CrIr₂ (Cmcm) was studied in DFT-HSE06 (remark: doubtful: it includes the strain energy of another functional's geometry), where its formation energy per atom equals 0.20 eV atom⁻¹.
Sc6Mg2Co (Amm2) was studied in DFT-r2SCAN, where its electric field gradient (EFG) V_zz at magnesium nuclei equals 1.37 ×10²¹ V/m², its magnesium electric field gradient (EFG) asymmetry parameter equals 0.40, its modulus of the magnesium nuclear quadrupole coupling e²Qq/h equals 6.60 MHz, its maximum magnesium nuclear quadrupole resonance (NQR) frequency equals 1.92 MHz, its electric field gradient (EFG) V_zz at cobalt nuclei equals 5.79 ×10²¹ V/m² and its cobalt electric field gradient (EFG) asymmetry parameter equals 0.27.
C₂₂H₁₆N₂O₂ (P1̄) was studied in r²SCAN+rVV10, where its average Bader charge of C equals 0.16 e, its average Bader charge of H equals 0.10 e, its average Bader charge of O equals -1.23 e and its average Bader charge of N equals -1.36 e.
Ga₂LaPt₂Sc (P3̄m1) was studied in DFT-r2SCAN, where its average Bader charge of La equals 1.63 e, its average Bader charge of Sc equals 1.62 e, its average Bader charge of Pt equals -1.69 e and its average Bader charge of Ga equals 0.06 e.
InMg₈Zn₂ (C2/m) was studied in DFT-r2SCAN, where its CIELAB lightness equals 93, its color coordinate a* equals 0.00, its CIELAB b* equals 0.00 and its chroma C* equals 0.00.
CaMoO₄ (I4₁/a) (at p = 16 GPa) was studied in PET-MAD-S 1.6 (machine-learned potential), where its V/N equals 11.3 Å³ per atom. In the lab, CaMoO4 (I41/a) at ambient pressure shows a volume of 12.98 Å³/atom (diffraction).
Sr2P2TeO9 (P-1) was studied in DFT-HSE06, where its calculated bandgap energy equals 5.10 eV.
Within DFT-r2SCAN, Cu₂GaInSe₂Te₂ (C2) ((001) biaxial strain, ε = +3%) is found to have a lowest optical phonon frequency at Γ (imaginary shown as negative) of 51.52 cm-1.
Within DFT-r2SCAN, cubic CaF₆Hf is found to have a pressure coefficient of the band gap dE_g/dP of 38.1 meV/GPa, a calculated dE_g/d ln V of -2.36 eV, a calculated dE_g^dir/d ln V of -2.36 eV and a bulk modulus B of 62.1 GPa.
an orthorhombic V₂B₃(111)/Ruddlesden-Popper Ba₂ZrS₄(101) junction was studied in r²SCAN+rVV10, where its shortest nearest-neighbour distance across the interface equals 1.91 Å and its interfacial dipole shift equals 1.64 eV.
Ru₂Si₂Sm (I4/mmm) was studied in Meep, on r²SCAN, where its 365 nm extinction ratio as a wire-grid polarizer equals 21.0 dB and its TM transmittance of the wire-grid polarizer at 365 nm equals 66 %.
Within r²SCAN+rVV10, Br₂CdH₂Se (Cmc2₁) is found to have a mean Bader atomic volume of cadmium of 18.8 Å^3, a mean Bader atomic volume of hydrogen of 6.4 Å^3, a mean Bader atomic volume of selenium of 29.7 Å^3 and a mean Bader atomic volume of bromine of 37.0 Å^3.
Within r²SCAN shifted to the HSE06 gap, F₈HfPd₂ (C2/m) is found to have a photon energy at which the direct absorption coefficient reaches 1 μm⁻¹ of 4.00 eV, a calculated optical absorption onset relative to E_g of 0.03 eV, a photon energy at which the direct absorption coefficient reaches 10 μm⁻¹ of 4.02 eV, a direct contribution to the absorption coefficient at 589 nm of 0.00 per μm and a limiting efficiency of a 0.5-micrometre-thick solar cell based on the direct absorption spectrum of 0.0 %.
Within DFT-r2SCAN, Mg₂O₃Zn (P3̄m1) is found to have an ε(0) of 13.5.
A neutral Cs vacancy in CsMnBr3 (P63/mmc) (30-atom cell) was studied in r²SCAN+rVV10 (remark: not the ground state), where its calculated largest gap near E_F equals 2.066 eV and its calculated gap between the highest occupied and lowest unoccupied levels equals 0.000 eV.
C₁₀H₁₄Br₂ClN (P1̄) was studied in r²SCAN+rVV10, where its bulk modulus B_0 equals 12 GPa.
Within DFT-r2SCAN, the random-alloy phase of Y₅Si₀.₇₅Ga₂.₂₅ (P6₃/mcm) is found to have a V/N of 25.9 Å³ per atom.
Ba₂OSb₂Zn₂ (P6₃/mmc) was studied in PET-OMAD-S (machine-learned potential), where its Voigt–Reuss–Hill shear modulus equals 26.73 GPa, its VRH Young's modulus equals 67.42 GPa, its stiffness matrix element C11 equals 85.65 GPa, its stiffness matrix element C12 equals 42.51 GPa, its stiffness matrix element C13 equals 27.90 GPa and its stiffness matrix element C33 equals 64.55 GPa.
Within DFT-HSE06, Fe₂MnSi (Fm3̄m) ((110) biaxial strain, ε = -0.8%) (remark: doubtful) is found to have a lowest optical phonon frequency at Γ (imaginary shown as negative) of -745.5 cm-1.
Within DFT-PBEsol, Mg2CuGaSe4 (I-42m) (+1.6% uniaxial strain along [110]) is found to have a lowest optical phonon frequency at Γ (imaginary shown as negative) of 61.94 cm-1.
Within DFT-HSE06, orthorhombic O₅V₂ (Pmmn) is found to have a calculated bandgap energy of 3.26 eV. In the lab, O5V2 (Pmmn) shows an optical gap of 2.38 eV (orthorhombic layered (Pmmn), optical reflectance).
Al8SiO14 (Pmc21) was studied in DFT-r2SCAN, where its largest electro-optic n³r normalised to the permittivity along the field equals 0.14 pm/V.
Conduction-band electrons in CoHO₂ (R3̄m) was studied in HSE06 + spin-orbit coupling, where its thermopower at 900 K for a doping level of 1e+18 cm⁻³ equals -824 uV/K, its thermopower at 900 K for a doping level of 1e+19 cm⁻³ equals -626 uV/K, its thermopower at 900 K for a doping level of 1e+20 cm⁻³ equals -428 uV/K and its thermopower at 900 K for a doping level of 1e+21 cm⁻³ equals -237 uV/K.
Within r²SCAN+rVV10 shifted to the HSE06 gap, Ba₃BeCl₁₈Zr₆ (R3̄c) is found to have a long-wavelength refractive index of 2.30, an ion-clamped dielectric constant of 5.28, a refractive index at a wavelength of 589 nm of 2.42, a zero-frequency electronic birefringence Δn(0) of 0.034, a birefringence value (Δn) at λ = 589 nm of 0.027 and a photon energy at which the direct absorption coefficient reaches 1 μm⁻¹ of 1.73 eV.
Within DFT-r2SCAN, Bi₂Pd₆Pt (C2/m) is found to have an interband ε_2 at 3 eV of 13 and an interband ε_2 at 5 eV of 7.1.
Within DFT-r2SCAN, B₂Co₂LaN₃Y₂ (I4/mmm) is found to have a formation energy per atom of -1.18 eV atom⁻¹.
MoNbSe₄ (P6̄m2) was studied in r²SCAN+rVV10, where its per-atom electron population of the occupied Nb(4d) states equals 4.1, its centre of gravity of the occupied Nb 4d states with respect to the Fermi energy equals -2.91 eV, its per-atom electron population of the occupied Mo(4d) states equals 5.2, its centre of gravity of the occupied Mo 4d states with respect to the Fermi energy equals -2.87 eV, its per-atom electron population of the occupied Se(4p) states equals 4.2 and its centre of gravity of the occupied Se 4p states with respect to the Fermi energy equals -3.20 eV.
Al₂BaIr (Cmcm) was studied in DFT-r2SCAN, where its net magnetization equals 0.00 μ_B/atom.
a body-centered tetragonal In(110)/monoclinic Y₂Si₂O₇(110) junction was studied in r²SCAN+rVV10 (remark: this method failed a lab check: work of separation), where its work of interfacial separation equals 0.53 J/m^2.
Within PET-OMat-S (machine-learned potential), Co₂Ga₂Ge (P3̄m1) is found to have a Voigt–Reuss–Hill shear modulus of 70.81 GPa, a VRH Young's modulus of 181.7 GPa, a stiffness matrix element C11 of 230.8 GPa, a stiffness matrix element C12 of 107.6 GPa, a stiffness matrix element C13 of 78.19 GPa and a stiffness matrix element C33 of 266.4 GPa.
HgMgO₂ (R3̄m) was studied in DFT (LDA), where its lowest optical phonon frequency at Γ (imaginary shown as negative) equals 136.8 cm-1.
AgCuAl2 (Pmmm) was studied in DFT-PBEsol (remark: without LO-TO splitting), where its ω_max(Γ) equals 253 cm-1.